First-principles data

crystal	symmetry	lab value	functional	result
FeHf2Rh	Fm-3m, #225	-	r2SCAN meta-GGA	largest spin magnetic moment in an atom-centered sphere 1.68 μB
nickel oxalate	P2_1/c, #14	-	r2SCAN+U	largest spin magnetic moment in an atom-centered sphere 1.70 μB; energy difference E_non-AM − EAM between the most stable non-altermagnetic and altermagnetic orders -10 meV per magnetic atom
NaMn5Br12	C2/m	-	r2SCAN+U+rVV10	largest spin magnetic moment in an atom-centered sphere 4.56 μB
Co2La5Te2	Cmcm, #63	-	r2SCAN+rVV10	largest spin magnetic moment in an atom-centered sphere 1.59 μB
dhcp gadolinium	-	Gd (phase not stated): ordered moment = 7 μB (for Gd, 4.2 K, neutron diffraction)	r2SCAN meta-GGA	largest spin magnetic moment in an atom-centered sphere 7.70 μB; avg. spin splitting (VBM − 1 eV to VBM) 0.031 eV; mean spin splitting ⟨ΔEs⟩ of the empty bands (lowest 1 eV) 0.031 eV; largest transport spin polarization 0.0 %; energy difference E_non-AM − EAM between the most stable non-altermagnetic and altermagnetic orders 9.2 meV per magnetic atom
plutonium disilicide	P6/mmm, #191	-	r2SCAN meta-GGA	largest spin magnetic moment in an atom-centered sphere 4.96 μB
MnPo4SnTl2	I-42m, #121	-	r2SCAN+rVV10	largest spin magnetic moment in an atom-centered sphere 4.44 μB
Al5V4	C2/m, #12	-	r2SCAN meta-GGA	largest spin magnetic moment in an atom-centered sphere 1.61 μB
K2MoNaO4	I-4, #82	-	r2SCAN+U	largest spin magnetic moment in an atom-centered sphere 0.40 μB
Ti3Si	I-4	-	r2SCAN meta-GGA	largest spin magnetic moment in an atom-centered sphere 0.40 μB; avg. spin splitting (VBM − 1 eV to VBM) 0.026 eV; mean spin splitting ⟨ΔEs⟩ of the empty bands (lowest 1 eV) 0.043 eV; largest transport spin polarization 17 %; energy difference E_non-AM − EAM between the most stable non-altermagnetic and altermagnetic orders -0.3 meV per magnetic atom
cuprous chromite	C2/m, #12	CuCrO2 (R-3m): ordered moment = 2.8 μB (for Cr, give or take 0.2, the largest moment of an elliptical helix, at 5 K, by neutron diffraction, on a single crystal)	r2SCAN+U	largest spin magnetic moment in an atom-centered sphere 2.44 μB
strontium cobaltite	C2/c, #15	SrCoO3 (cubic perovskite, Pm-3m): ordered moment = 2.1 μB (polycrystal, for Co, electrochemical synthesis)	r2SCAN+U	largest spin magnetic moment in an atom-centered sphere 0.92 μB; energy difference E_non-AM − EAM between the most stable non-altermagnetic and altermagnetic orders -1.5 meV per magnetic atom
Ni2PdPt6	C2/m, #12	-	r2SCAN meta-GGA	largest spin magnetic moment in an atom-centered sphere 1.24 μB
B4FeW	P-6m2, #187	-	r2SCAN meta-GGA	largest spin magnetic moment in an atom-centered sphere 1.57 μB
Sr2MnGe2O7	P-421m	ordered moment = 3.99 μB (for Mn, 2.5 K, neutron powder diffraction)	r2SCAN+U	largest spin magnetic moment in an atom-centered sphere 4.04 μB; avg. spin splitting (VBM − 1 eV to VBM) 0.000 eV; mean spin splitting ⟨ΔEs⟩ of the empty bands (lowest 1 eV) 0.00 eV
FeH2Na2O6P2	Pnma, #62	-	r2SCAN+U	largest spin magnetic moment in an atom-centered sphere 3.50 μB; energy difference E_non-AM − EAM between the most stable non-altermagnetic and altermagnetic orders -2.9 meV per magnetic atom
S3TiV	R-3, #148	-	r2SCAN meta-GGA	largest spin magnetic moment in an atom-centered sphere 1.96 μB
CuNi2S2Se	Cmc2_1, #36	-	r2SCAN meta-GGA	largest spin magnetic moment in an atom-centered sphere 0.96 μB; avg. spin splitting (VBM − 1 eV to VBM) 0.020 eV; mean spin splitting ⟨ΔEs⟩ of the empty bands (lowest 1 eV) 0.013 eV; energy difference E_non-AM − EAM between the most stable non-altermagnetic and altermagnetic orders 1.0 meV per magnetic atom
Ba2CuO6Te	I4/mmm, #139	-	r2SCAN+U	largest spin magnetic moment in an atom-centered sphere 0.72 μB
CuCrW2O8	C2/c	-	r2SCAN+U	largest spin magnetic moment in an atom-centered sphere 2.42 μB
FeGeOTe	P4/nmm, #129	-	r2SCAN meta-GGA	largest spin magnetic moment in an atom-centered sphere 3.43 μB
orthorhombic perovskite sodium nickel fluoride	-	ordered moment = 2 μB (orthorhombic, for Ni, 4.2 K)	r2SCAN+U	largest spin magnetic moment in an atom-centered sphere 1.74 μB; avg. spin splitting (VBM − 1 eV to VBM) 0.008 eV; mean spin splitting ⟨ΔEs⟩ of the empty bands (lowest 1 eV) 0.003 eV; energy difference E_non-AM − EAM between the most stable non-altermagnetic and altermagnetic orders 6.3 meV per magnetic atom
Co2S3V	P2_1/m, #11	-	r2SCAN+rVV10	largest spin magnetic moment in an atom-centered sphere 1.82 μB
MgMn6(PO4)6	P1	-	r2SCAN+U	largest spin magnetic moment in an atom-centered sphere 4.09 μB